At the PBEsol, harmonic level, orthorhombic Li₂LaAg in No. 63 (element: La) shows a ratio of upper to lower edge frequency of the lowest phonon band gap (PBEsol, 1 if no gap) of 1.71, a ZPE (PBEsol) of 33.8 meV per atom, a PBEsol vibrational entropy S_vib at 298 K of 145.2 J/(mol K), a harmonic lattice specific heat at 298 K computed with the PBEsol functional of 91.6 J/(mol K), a mean vibration frequency ⟨ω⟩ of lanthanum atoms with the PBEsol functional of 69 cm⁻¹ and a single-axis r.m.s. vibration amplitude of lanthanum at 298 K calculated with the PBEsol functional of 0.149 Å.
According to PBEsol, chalcopyrite silver aluminium telluride (AgAlTe2) has a mean linear expansion coefficient α at room temperature of 5.427 ppm/°C, a Grüneisen parameter at room temperature of 0.622, a heat capacity at room temperature under constant pressure of 94.68 J/(mol K) and a standard entropy at 298.15 K of 166.32 J/(mol K).
According to r²SCAN+rVV10, harmonic, hexagonal Ba₂CaBr₆ in No. 189 has an edge wavenumber ratio ν_high/ν_low for the first gap in the r2SCAN lattice vibration spectrum (1 in the absence of a gap) of 1, a DFT-r2SCAN zero point energy of 18.1 meV per atom, a phonon entropy at 298 K calculated with r2SCAN of 414.9 J/(mol K) and a constant-volume heat capacity at 298 K (r2SCAN, harmonic approximation) of 219.6 J/(mol K).
At the PET-OMAD, anharmonic (SCPH), at 300 K, on a structure that the potential relaxed and DFT didn't level, rhombohedral Ti₂TaO in No. 166 (temperature: 300) shows a SCPH atomic volume at room temperature using a machine learning interatomic potential of 13.59 A^3/atom and a SCPH vibrational entropy S_vib at room temperature (MLIP) of 100.4 J/(mol K).
According to PET-OMat, harmonic (on a structure that the potential relaxed and DFT didn't), rhombohedral ordered Cs₂K₀.₅Li₀.₅FeF₆ in No. 166 (element: Fe) has an ω_upper/ω_lower of the lowest phonon gap (MLIP, 1 if none) of 1.09, a MLIP zero-point energy E_ZPE of 37.2 meV per atom, a vibrational entropy at 298 K from a machine-learning potential of 349 J/(mol K), a harmonic vibrational heat capacity at T = 298 K using a machine-learning force field (MLFF) of 224 J/(mol K), a centroid of the Fe partial VDOS from a machine-learned force field (MLFF) of 270 cm⁻¹ and an rms displacement of Fe along one axis at 298 K from a machine-learned potential of 0.110 Å.
At the PET-OMat, quasi-harmonic to first order, at constant pressure, on a structure that the potential relaxed and DFT didn't level, Cr2ReO6 in P42/mnm shows a MLIP-predicted specific heat at constant pressure at room temperature of 165.6 J/(mol K).
At the PET-MAD, harmonic, on a structure that the potential relaxed and DFT didn't level, orthorhombic BaW₂P₂ in No. 38 shows an ω_upper/ω_lower of the lowest phonon gap (MLIP, 1 if none) of 1.05, a MLIP zero-point energy E_ZPE of 36.3 meV per atom and a vibrational entropy at 298 K from a machine-learning potential of 156.5 J/(mol K).
At the PBEsol, harmonic level, Na2MoO4 in Fd-3m shows a ratio of upper to lower edge frequency of the lowest phonon band gap (PBEsol, 1 if no gap) of 1.07, a ZPE (PBEsol) of 62.7 meV per atom, a PBEsol vibrational entropy S_vib at 298 K of 159.6 J/(mol K) and a harmonic lattice specific heat at 298 K computed with the PBEsol functional of 137.2 J/(mol K). Experiment gives Na2MoO4 (Fd-3m) a standard entropy of 159.7 J/(mol K) (298.15 K, evaluated compilation) and a heat capacity of 141.7 J/(mol K) (298.15 K, evaluated compilation).
According to LDA, rocksalt calcium sulphide (CaS) in No. 225 has a mean linear expansion coefficient α at room temperature of 12.40 ppm/°C, a Grüneisen parameter at room temperature of 1.435, a heat capacity at room temperature under constant pressure of 46.40 J/(mol K) and a standard entropy at 298.15 K of 53.84 J/(mol K). In the lab, it shows a linear thermal expansion coefficient of 14.8 10⁻⁶/K (cubic, 273 to 1123 K), a heat capacity of 47 J/(mol K) (298 K) and a standard entropy of 56.7 J/(mol K) (oldhamite, 298 K).
At the PET-OMAD-S (machine-learned potential) level, cubic zinc sulphide (ZnS) shows a mean linear expansion coefficient α at room temperature of 6.226 ppm/°C, a Grüneisen parameter at room temperature of 0.729, a heat capacity at room temperature under constant pressure of 45.22 J/(mol K) and a standard entropy at 298.15 K of 58.98 J/(mol K). Experimentally, it has a linear thermal expansion coefficient of 6.4 10⁻⁶/K (zincblende, 293 K), a Grüneisen parameter of -0.14 (zincblende, low-temperature limit, from thermal expansion), a heat capacity of 44.8 J/(mol K) (zincblende) and a standard entropy of 58 J/(mol K) (zinc blende, 298 K).
According to PBE, Na2O in Fm-3m has a mean linear expansion coefficient α at room temperature of 27.72 ppm/°C, a Grüneisen parameter at room temperature of 1.494, a heat capacity at room temperature under constant pressure of 69.75 J/(mol K) and a standard entropy at 298.15 K of 76.89 J/(mol K). Measurements on Na2O (Fm-3m) find a heat capacity of 71.43 J/(mol K) (298.15 K) and a standard entropy of 72.8 J/(mol K) (298 K).
According to PBEsol, B1 zirconium mononitride (ZrN) (5 GPa) has a mean linear expansion coefficient α at room temperature of 5.567 ppm/°C, a Grüneisen parameter at room temperature of 1.737, a heat capacity at room temperature under constant pressure of 39.50 J/(mol K) and a standard entropy at 298.15 K of 36.70 J/(mol K). Measurements on ZrN (B1, Fm-3m) at ambient pressure find a heat capacity of 40.4 J/(mol K) (298 K). Measurements on ZrN (Fm-3m) at ambient pressure find a standard entropy of 9.29 cal/(mol K) (298 K, S298 - S0, without zero-point entropy). Measurements on ZrN (cubic, Fm-3m) at ambient pressure find a linear thermal expansion coefficient of 7.2 10⁻⁶/K (293 to 1273 K).
According to PBEsol, rhombohedral TiV₂B₆ in No. 166 has a mean linear expansion coefficient α at room temperature of 5.226 ppm/°C, a Grüneisen parameter at room temperature of 1.417, a heat capacity at room temperature under constant pressure of 135.18 J/(mol K) and a standard entropy at 298.15 K of 88.650 J/(mol K).
At the PET-OMAD-S (machine-learned potential) level, rhombohedral Sr₂NH (strontium nitride hydride) in No. 166 shows a lowest zone-center optical phonon frequency (negative if imaginary) of 120.6 cm⁻¹, a mean linear expansion coefficient α at room temperature of 18.26 ppm/°C, a Grüneisen parameter at room temperature of 1.423, a heat capacity at room temperature under constant pressure of 82.76 J/(mol K) and a standard entropy at 298.15 K of 98.00 J/(mol K).
According to PBEsol, NiAs-type PtSb in No. 194 has a lowest zone-center optical phonon frequency (negative if imaginary) of 53.16 cm⁻¹, a mean linear expansion coefficient α at room temperature of 10.40 ppm/°C, a linear thermal expansion coefficient perpendicular to the c axis at room temperature of 13.00 ppm/°C, a linear thermal expansivity along c at room temperature of 5.215 ppm/°C, a Grüneisen parameter at room temperature of 2.228 and a heat capacity at room temperature under constant pressure of 50.28 J/(mol K).
According to a learned potential, harmonic, at constant volume, on a structure that the potential relaxed and DFT didn't, orthorhombic BaSnCl₄ in No. 38 has a harmonic vibrational heat capacity at T = 298 K using a machine-learning force field (MLFF) of 144.6 J/(mol K).
According to PET-OMAD-S (machine-learned potential), TlYS2 in R-3m has a lowest zone-center optical phonon frequency (negative if imaginary) of 48.36 cm⁻¹, a mean linear expansion coefficient α at room temperature of 22.27 ppm/°C, a linear thermal expansion coefficient perpendicular to the c axis at room temperature of 7.777 ppm/°C, a linear thermal expansivity along c at room temperature of 51.26 ppm/°C, a Grüneisen parameter at room temperature of 2.126 and a heat capacity at room temperature under constant pressure of 98.60 J/(mol K).
At the a learned potential, harmonic, at constant volume, on a structure that the potential relaxed and DFT didn't level, trigonal Bi₂O₂S (bismuth oxysulfide) in No. 147 shows a harmonic vibrational heat capacity at T = 298 K using a machine-learning force field (MLFF) of 111.0 J/(mol K).
At the PBEsol, quasi-harmonic to first order, at constant pressure level, hexagonal YAlSi in No. 187 shows a molar heat capacity C_p at room temperature using the PBEsol functional of 67.8 J/(mol K).
At the PBEsol level, InGa2AlAs4 in I-42m shows a lowest zone-center optical phonon frequency (negative if imaginary) of 64.96 cm⁻¹, a mean linear expansion coefficient α at room temperature of 5.009 ppm/°C, a Grüneisen parameter at room temperature of 0.620, a heat capacity at room temperature under constant pressure of 185.36 J/(mol K) and a standard entropy at 298.15 K of 268.08 J/(mol K).
According to PET-OMAD-S (machine-learned potential), trigonal magnesium bismuthide (Mg3Bi2) has a lowest zone-center optical phonon frequency (negative if imaginary) of 54.93 cm⁻¹, a mean linear expansion coefficient α at room temperature of 15.87 ppm/°C, a linear thermal expansion coefficient perpendicular to the c axis at room temperature of 5.816 ppm/°C, a linear thermal expansivity along c at room temperature of 35.97 ppm/°C, a Grüneisen parameter at room temperature of 1.279 and a heat capacity at room temperature under constant pressure of 121.95 J/(mol K).
According to PBEsol, rhombohedral Y₂LuB₆ in No. 166 has a mean linear expansion coefficient α at room temperature of 5.976 ppm/°C, a Grüneisen parameter at room temperature of 1.229, a heat capacity at room temperature under constant pressure of 162.63 J/(mol K) and a standard entropy at 298.15 K of 141.57 J/(mol K).
According to PBEsol, harmonic, rhombohedral Li₂ErBiTe₄ in No. 166 has a ratio of upper to lower edge frequency of the lowest phonon band gap (PBEsol, 1 if no gap) of 1.13, a ZPE (PBEsol) of 21.1 meV per atom, a PBEsol vibrational entropy S_vib at 298 K of 348.8 J/(mol K) and a harmonic lattice specific heat at 298 K computed with the PBEsol functional of 193.6 J/(mol K).
At the PET-MAD, by thermodynamic integration level, tetragonal NaSrMgAg in No. 129 shows a melting temperature from a universal interatomic potential of 649 K, a uMLIP-predicted latent heat of melting of 40.8 kJ/mol and a volume change on melting (universal potential) of -0.6 %.